Computed values

formula, space group, case, method, result, experimental value
cubic MnRh2Se4, "Fd-3m, no. 227", -, r²SCAN, Cv(50 K) 39.9 J/(mol K); Cv(100 K) 104.3 J/(mol K); Cv(200 K) 151.2 J/(mol K); Cv(298 K) 163.1 J/(mol K); Cv(600 K) 171.5 J/(mol K); Cv(1000 K) 173.6 J/(mol K), -
tetragonal CeIrAl4Si2, "P4/mmm, no. 123", -, r²SCAN, energy above the convex hull 0.0 meV/atom; cohesive energy 5.05 eV/atom; N(EF) 0.31 per eV per atom; band value of the electronic specific heat coefficient 5.84 mJ/(mol K²); mass density 5.73 g/cm^3; formation energy with SOC -0.696 eV/atom, "Sommerfeld coefficient = 50 mJ/(mol K²) (down to 0.1 K, from the heat capacity)"
trigonal Ti3Co2Ir, "P-3m1, no. 164", -, r²SCAN, energy above the convex hull 0.0 meV/atom; cohesive energy 5.74 eV/atom; N(EF) 0.59 per eV per atom; band value of the electronic specific heat coefficient 8.40 mJ/(mol K²); mass density 9.00 g/cm^3; formation energy with SOC -0.634 eV/atom, -
K3BAs2, C2/c, -, r2SCAN+rVV10, lattice vibrational entropy at 50 K 42.6 J/(mol K); lattice vibrational entropy at 100 K 103.8 J/(mol K); lattice vibrational entropy at 200 K 184.8 J/(mol K); lattice vibrational entropy at 298 K 237.6 J/(mol K); lattice vibrational entropy at 600 K 336.6 J/(mol K); lattice vibrational entropy at 1000 K 411.0 J/(mol K), -
orthorhombic Sc12Co5In, "Immm, no. 71", -, r²SCAN, energy above the convex hull 6 meV/atom; cohesive energy 4.37 eV/atom; N(EF) 0.50 per eV per atom; band value of the electronic specific heat coefficient 21.1 mJ/(mol K²); mass density 4.49 g/cm^3, -
tetragonal Ru2SiB2, "I4/mmm, no. 139", -, r²SCAN, energy above the convex hull 0.0 meV/atom; cohesive energy 6.39 eV/atom; N(EF) 0.17 per eV per atom; band value of the electronic specific heat coefficient 2.05 mJ/(mol K²); mass density 8.10 g/cm^3, -
orthorhombic Fr2TlF3, "Cmcm, no. 63", -, r²SCAN, lattice vibrational entropy at 50 K 72.6 J/(mol K); lattice vibrational entropy at 100 K 145.8 J/(mol K); lattice vibrational entropy at 200 K 238.2 J/(mol K); lattice vibrational entropy at 298 K 295.2 J/(mol K); lattice vibrational entropy at 600 K 398.4 J/(mol K); lattice vibrational entropy at 1000 K 474.6 J/(mol K), -
AuAlO2, R-3m, -, "r2SCAN, quasi-harmonic to first order, at constant pressure, with the electrons' part, if any", Cp(300 K) from r2SCAN 74.8 J/(mol K), -
hexagonal BaMg6Au4, "P-6m2, no. 187", -, r²SCAN, energy above the convex hull 3 meV/atom; cohesive energy 2.93 eV/atom; N(EF) 0.49 per eV per atom; band value of the electronic specific heat coefficient 12.8 mJ/(mol K²); mass density 7.47 g/cm^3; formation energy with SOC -0.587 eV/atom, -
orthorhombic antimony sulfide bromide (SbSBr), "Pnma, no. 62", -, r2SCAN+rVV10, Cv(50 K) 31.8 J/(mol K); Cv(100 K) 51.9 J/(mol K); Cv(200 K) 66.6 J/(mol K); Cv(298 K) 70.8 J/(mol K); Cv(600 K) 73.8 J/(mol K); Cv(1000 K) 74.4 J/(mol K), -
tetragonal Co2WGa, "P4/mmm, no. 123", -, r²SCAN, energy above the convex hull 47 meV/atom; cohesive energy 5.11 eV/atom; N(EF) 0.32 per eV per atom; band value of the electronic specific heat coefficient 2.96 mJ/(mol K²); mass density 12.31 g/cm^3; formation energy with SOC -0.041 eV/atom, -
tetragonal Mn2Rh5SiB2, "P4/mbm, no. 127", -, r²SCAN, energy above the convex hull 0.0 meV/atom; cohesive energy 5.73 eV/atom; N(EF) 0.19 per eV per atom; band value of the electronic specific heat coefficient 4.4 mJ/(mol K²); mass density 9.17 g/cm^3, -
orthorhombic Pt3Ni7, "Pmm2, no. 25", -, PBEsol+DMFT, Sommerfeld constant 133.6 mJ/(mol K²), -
orthorhombic Zn2AuSbO6, "Pbam, no. 55", -, "PET-MAD, harmonic, on a structure that the potential relaxed and DFT didn't", "upper-to-lower edge frequency ratio of the lowest phonon band gap (machine-learning potential, 1 if no gap) 1.07; zero-point energy from a machine-learned potential 64.8 meV/atom; MLIP vibrational entropy S_vib at 298 K 213 J/(mol K)", -
ScTi3Pd6, P21/m, -, r²SCAN, energy above the convex hull 27 meV/atom; cohesive energy 4.93 eV/atom; N(EF) 0.63 per eV per atom; band value of the electronic specific heat coefficient 15.0 mJ/(mol K²); mass density 8.79 g/cm^3, -
Chevrel-phase PbMo6Se8, -, -, "PBEsol+DMFT at 600 K with a fixed double counting, paramagnetic", DMFT spectral gap in the paramagnetic state 0.0 eV; correlation-induced mass enhancement calculated with DMFT 1.12; Sommerfeld coefficient γ per formula unit from DMFT 16.7 mJ/(mol K²); max. local √⟨m_z²⟩ (DMFT) 1.72 Bohr magnetons; largest long-lived local moment along one axis in paramagnetic DMFT 0.10 Bohr magnetons, "band gap = 0 eV (Chevrel phase, a metal, no gap), Sommerfeld coefficient = 28.1 mJ/(mol K²) (Chevrel phase)"
monoclinic Na2MgMnF6, "P21/c, no. 14", -, "a learned potential, harmonic, on a structure that the potential relaxed and DFT didn't", "upper-to-lower edge frequency ratio of the lowest phonon band gap (machine-learning potential, 1 if no gap) 1; zero-point energy from a machine-learned potential 47.9 meV/atom; MLIP vibrational entropy S_vib at 298 K 249 J/(mol K)", -
orthorhombic manganese aluminum germanide (MnAlGe), "Pnma, no. 62", -, r²SCAN, Cv(50 K) 15.3 J/(mol K); Cv(100 K) 42.0 J/(mol K); Cv(200 K) 63.0 J/(mol K); Cv(298 K) 69.0 J/(mol K); Cv(600 K) 73.2 J/(mol K); Cv(1000 K) 74.4 J/(mol K), -
cubic lutetium sesquioxide (Lu2O3), "Ia-3, no. 206", -, r²SCAN, Cv(50 K) 19.0 J/(mol K); Cv(100 K) 45.0 J/(mol K); Cv(200 K) 82.0 J/(mol K); Cv(298 K) 100.5 J/(mol K); Cv(600 K) 117.5 J/(mol K); Cv(1000 K) 122.0 J/(mol K), heat capacity = 101.8 J/(mol K) (298.15 K)
monoclinic Ti6ZnGa2, "C2/m, no. 12", -, r²SCAN, energy above the convex hull 77 meV/atom; cohesive energy 4.21 eV/atom; N(EF) 0.73 per eV per atom; band value of the electronic specific heat coefficient 15.48 mJ/(mol K²); mass density 5.56 g/cm^3, -
monoclinic La6Sb2As3Te, "C2/m, no. 12", -, r2SCAN+rVV10, energy above the convex hull 7 meV/atom; cohesive energy 5.31 eV/atom; N(EF) 0.22 per eV per atom; band value of the electronic specific heat coefficient 6.4 mJ/(mol K²); mass density 6.22 g/cm^3; formation energy with SOC -1.761 eV/atom, -
tetragonal stannic fluoride (SnF4), "I4/mmm, no. 139", -, r2SCAN+rVV10, lattice vibrational entropy at 50 K 9.5 J/(mol K); lattice vibrational entropy at 100 K 36.0 J/(mol K); lattice vibrational entropy at 200 K 85.5 J/(mol K); lattice vibrational entropy at 298 K 124.0 J/(mol K); lattice vibrational entropy at 600 K 202.0 J/(mol K); lattice vibrational entropy at 1000 K 263.5 J/(mol K), standard entropy = 115 J/(mol K) (298.15 K)
monoclinic LiVTe2, "C2/m, no. 12", -, r²SCAN, energy above the convex hull 23 meV/atom; cohesive energy 3.48 eV/atom; N(EF) 0.31 per eV per atom; band value of the electronic specific heat coefficient 2.92 mJ/(mol K²); mass density 5.54 g/cm^3; formation energy with SOC -0.784 eV/atom, -
tetragonal CrRhPtPd, "P4mm, no. 99", -3% (100) biaxial strain, PBEsol+DMFT, Sommerfeld constant 13.920 mJ/(mol K²), -